Calculations on Cu₃Ni₂Co₂ [R3̄m, #166] with r2SCAN yield a calculated E_g of 0.0 eV.
With r2SCAN+rVV10, we obtain for ZrSeSBr₂ [P1̄, #2] a calculated E_g of 1.5 eV.
Calculations on Al₃Pt₂ [P3̄m1, #164] (+2.4% strain applied along the [0001] axis) with HSE06 yield a calculated E_g of 0.0 eV.
With HSE06, we obtain for MgBaGe [P4/nmm, #129] a calculated E_g of 0.0 eV.
Calculations on ordered Zr₁.₅Ti₀.₅Sb [Immm, #71] with r2SCAN yield a calculated E_g of 0.0 eV.
With DD-r2SCANH with spin-orbit coupling, we obtain for NaInGe2O6 [C2/c] a calculated E_g of 6.0 eV.
With HSE06, we obtain for Cu₆LuO₈I [Fm3̄m, #225] a calculated E_g of 0.0 eV.
With HSE06, we obtain for OsAcH₅ [Cmcm, #63] a calculated E_g of 2.6 eV.
Calculations on LaSF [P4/nmm] with HSE06 yield a calculated E_g of 2.4 eV. Experiment gives it a band gap of 2.71 eV (powder, diffuse reflectance).
Calculations on Sn₄Pd₂Ni [P1, #1] with MS-PBEl yield a calculated E_g of 0.0 eV.
Calculations on Zn₂Pt₄Sc₃ [C2/m, #12] with vdW-DF yield a calculated E_g of 0.0 eV.
With HSE12s+SOC, we obtain for RhPt₃ [Pm3̄m, #221] (under 6 GPa pressure) a calculated E_g of 0.0 eV.
With HSE06, we obtain for CaSO4 [Pmn21] a calculated E_g of 8.0 eV.
Calculations on Hg₂CuBS₄ [I4̄, #82] with BEEF-vdW (remark: doubtful: the gap is so narrow that the bands may be crossed or inverted) yield a calculated E_g of 0.1 eV.
Calculations on ZnRh₄La₂Ge₃ [P4̄m2, #115] with r2SCAN yield a calculated E_g of 0.0 eV.
Calculations on the (100) surface of Cs2SrSn2S4 [C2/m] (7.9 Å film) with HISS+SOC yield a calculated E_g of 2.6 eV.
With HSE06, we obtain for C₁₈H₁₂Dy₂O₁₄ [P1̄, #2] (remark: 4f levels left out) a calculated E_g of 4.3 eV.
Calculations on SrAuH3 [R3m] (on the lattice of BaAuH3) with LDA yield a calculated E_g of 0.7 eV.
With HISS, we obtain for In₃Ag₁₃ [Amm2, #38] (-1% strain applied along the [100] axis) a calculated E_g of 0.0 eV.
Calculations on Hf₁₃Be₁₂Te₁₂ [Pmmn, #59] with HSE06 yield a calculated E_g of 0.0 eV.
Calculations on B2 AlRu [Pm3̄m, #221] (+1.5% shear, axes [001] and [110]) with HISS yield a calculated E_g of 0.0 eV. In experiments on unstrained AlRu (Pm-3m), the band gap is 0 eV (metallic, no gap).
Calculations on α-SnSe [Pnma] with HSE06 yield a calculated E_g of 0.5 eV. Experimentally, it has a band gap of 0.88 eV (B29).
With r2SCAN, we obtain for Ba8Ag2P [C2/m] a calculated E_g of 0.0 eV.
With BEEF-vdW, we obtain for AgSr₂ (001) [C2/m, #12] (thickness t = 15.0 Å) a calculated E_g of 0.0 eV.
Calculations on KTlPdBr4 [Pmmm] with HSE06 yield a calculated E_g of 2.0 eV.
Calculations on Al₂₀BiGd₁₁O₄₈ [F222, #22] with HSE06 yield a calculated E_g of 5.1 eV.
Calculations on FeMgGe₄ [I4/mcm, #140] with r2SCAN yield a calculated E_g of 0.0 eV.
With HSE06, we obtain for Zn3HgS4 [Cmmm] (remark: doubtful) a calculated E_g of 0.4 eV.
With HSE06, we obtain for OsSrO₃ (001) [C2/m, #12] (thickness t = 4.1 Å) a calculated E_g of 0.8 eV.
With HSE06, we obtain for Zn₄P₆N₁₂Te [I4̄3m, #217] a calculated E_g of 5.8 eV.
Calculations on Al₂ScCu₃Se₆ [C2, #5] with r2SCAN0 yield a calculated E_g of 3.4 eV.
Calculations on Hf3Br2Cl4 [P3m1] (-1.5% biaxial strain in the (0001) plane) with HSE06+D3 yield a calculated E_g of 1.0 eV.